Computed values

W18O49 (space group P2/m), +0.75% biaxial strain in the (001) plane / HSE12 / mean atomic volume: 13.1 Å³/atom; vs measured: unstrained W18O49 (P2/m): volume = 13.13 Å³/atom (diffraction)
Zr4Nb3 (space group I4/mmm) / PET-OMat-S (machine-learned potential) / mean atomic volume: 20.7 Å³/atom
Y3MnRh8 (space group R3m) / DFT-r2SCAN / mean atomic volume: 17.1 Å³/atom
tetragonal ordered AlAs0.75Sb0.25 (space group P-4m2) / MS-B86bl / mean atomic volume: 25.0 Å³/atom
tetragonal Ga-Bi compound GaBi (space group P4/nmm) / DFT-PBEsol / mean atomic volume: 25.6 Å³/atom
Ca2AgSn3 (space group Cm) / DFT-r2SCAN / mean atomic volume: 26.5 Å³/atom
monoclinic rubidium yttrium neptunium sulfide Rb2Y2NpS6 (space group C2/m) / r2SCAN+rVV10 / mean atomic volume: 29.3 Å³/atom
orthorhombic Ta-W-Nb compound Ta6W5Nb (space group Immm) / PET-OMAD-S (machine-learned potential) / mean atomic volume: 16.7 Å³/atom
rhombohedral La-Rh-Cu compound La3Rh7Cu2 (space group R-3m) / DFT-r2SCAN / mean atomic volume: 17.6 Å³/atom
monoclinic copper indium telluride CuIn3Te5 (space group Cc) / r2SCAN+rVV10 / mean atomic volume: 33.0 Å³/atom
AgCuF3 (space group Pm-3m) / DFT-r2SCAN (remark: doubtful) / mean atomic volume: 12.3 Å³/atom
Ag2B2SSe3 (space group C2), C2 order with 50% unlike pairs / DFT-PBEsol / mean atomic volume: 17.7 Å³/atom
tetragonal barium titanium sulfide BaTiS3 (space group P4mm) / MACE-MPA-0 (machine-learned potential) / mean atomic volume: 22.8 Å³/atom; vs measured: BaTiS3 (P63/mmc): volume = 22.92 Å³/atom (diffraction)
tetragonal Al4GaN4As (space group I-4m2) / r2SCAN+rVV10 / mean atomic volume: 12.4 Å³/atom
orthorhombic sodium magnesium ruthenium hydride Na2Mg2RuH8 (space group Pbam) / DFT-r2SCAN / mean atomic volume: 10.4 Å³/atom
tetragonal LiCdPO4 (space group I-4) / optB88-vdW / mean atomic volume: 13.5 Å³/atom; vs measured: LiCdPO4 (Pna21): volume = 11.54 Å³/atom (diffraction)
orthorhombic ordered Mo0.5W0.5RhCo2 (space group Amm2) / DFT-r2SCAN (remark: doubtful) / mean atomic volume: 12.6 Å³/atom
trigonal tin lead telluride SnPbTe2 (space group P-3m1), superlattice, 1/1 stacking / DFT-r2SCAN / mean atomic volume: 34.2 Å³/atom
trigonal platinum aluminum oxide Pt5Al2O4 (space group P-3m1) / DFT-r2SCAN / mean atomic volume: 11.9 Å³/atom
hexagonal Mn-Os compound MnOs (space group P-6m2) / DFT-r2SCAN / mean atomic volume: 13.7 Å³/atom
C15 NbCr2 (space group Fd-3m), +1.5% biaxial strain in the (001) plane / BEEF-vdW / mean atomic volume: 14.1 Å³/atom; vs measured: unstrained NbCr2 (Fd-3m): volume = 14.13 Å³/atom (diffraction)
hexagonal hafnium zirconium molybdenum nitride HfZrMoN3 (space group P6_3mc) / DFT-r2SCAN / mean atomic volume: 11.2 Å³/atom
Ti3ZrC3 (space group Cmcm) / HISS / mean atomic volume: 12.0 Å³/atom
cubic beryllium carbide Be2C (space group Fm-3m) / DFT-HSE06 / mean atomic volume: 6.7 Å³/atom; vs measured: volume = 6.77 Å³/atom (diffraction)